Calculated properties

Calculations on alpha-V2Zn3O8 with r2SCAN yield a mean atomic volume of 11.1 Å³ per atom.

With r2SCAN, we obtain for SrTiInSi2 in P21/m a mean atomic volume of 22.0 Å³ per atom.

Calculations on Zn4AsPN6 in Cm with PBEsol yield a mean atomic volume of 10.9 Å³ per atom.

With r2SCAN, we obtain for Zr2ScMnS6 in R3 a mean atomic volume of 21.0 Å³ per atom.

Calculations on AlFe2Li in I4/mmm with r2SCAN yield a mean atomic volume of 12.4 Å³ per atom.

With r2SCAN, we obtain for Cu2CaGeSe4 in I-42m a mean atomic volume of 24.0 Å³ per atom.

Calculations on FeLaCa2O6 in Fm-3m with r2SCANh (remark: not the ground state) yield a mean atomic volume of 13.7 Å³ per atom.

Calculations on Heusler AlCo2Ta (-2% isotropic strain within the (110) plane) with MACE-MPA-0 (machine-learned potential) yield a mean atomic volume of 12.6 Å³ per atom.

With r2SCAN+D3(BJ)-ATM, we obtain for Cs2O8IBr in I-4m2 (+1.5% biaxial strain in the (001) plane) a mean atomic volume of 21.2 Å³ per atom.

Experiment gives PdLi3 (Fm-3m) a volume of 14.80 Å³/atom (diffraction). Calculations on PdLi3 in Fm-3m with r2SCAN yield a mean atomic volume of 14.5 Å³ per atom.

Calculations on Rb4Hf2O2F10 in Immm with r2SCAN+rVV10 yield a mean atomic volume of 18.9 Å³ per atom.

Calculations on InZnY in P6_3/mmc with PET-MAD-S 1.6 (machine-learned potential) yield a mean atomic volume of 22.5 Å³ per atom.

Calculations on Mo5SrO8 in P2_1/c with r2SCAN yield a mean atomic volume of 11.7 Å³ per atom.

Calculations on CoZn3Te5 in Pmn2_1 with r2SCAN+rVV10 yield a mean atomic volume of 26.0 Å³ per atom.

Calculations on Pd6TmSi4 in P-6m2 with r2SCAN yield a mean atomic volume of 15.2 Å³ per atom.

Calculations on PtAl3 in Cmcm with PBEsol yield a mean atomic volume of 14.9 Å³ per atom.

Calculations on GaIn2PAs2 in P3m1 with PET-OMat-S (machine-learned potential) yield a mean atomic volume of 26.7 Å³ per atom.

Calculations on Na2TeF6 in P-31m (P-31m ordering, 33% unlike pairs) with MS2 yield a mean atomic volume of 12.5 Å³ per atom.

With PBEsol, we obtain for OsNaCsO4 in I-4 a mean atomic volume of 23.0 Å³ per atom.

Calculations on NbW2S4Te2 in Cm (at 3 GPa) with optB88-vdW yield a mean atomic volume of 20.4 Å³ per atom.

Experiment gives RbH (Fm-3m) a volume of 27.50 Å³/atom (diffraction). Calculations on RbH in P63/mmc with r2SCAN yield a mean atomic volume of 26.6 Å³ per atom.

Measurements on YbKS2 (R-3m) find a volume of 24.70 Å³/atom (301 K, diffraction). Calculations on YbKS2 in R-3m with r2SCAN yield a mean atomic volume of 25.3 Å³ per atom.

With r2SCAN, we obtain for CrSrLi3N3 in R-3 a mean atomic volume of 11.5 Å³ per atom.

Calculations on In2Al3NAs4 in Imm2 with vdW-DF-C09 yield a mean atomic volume of 22.3 Å³ per atom.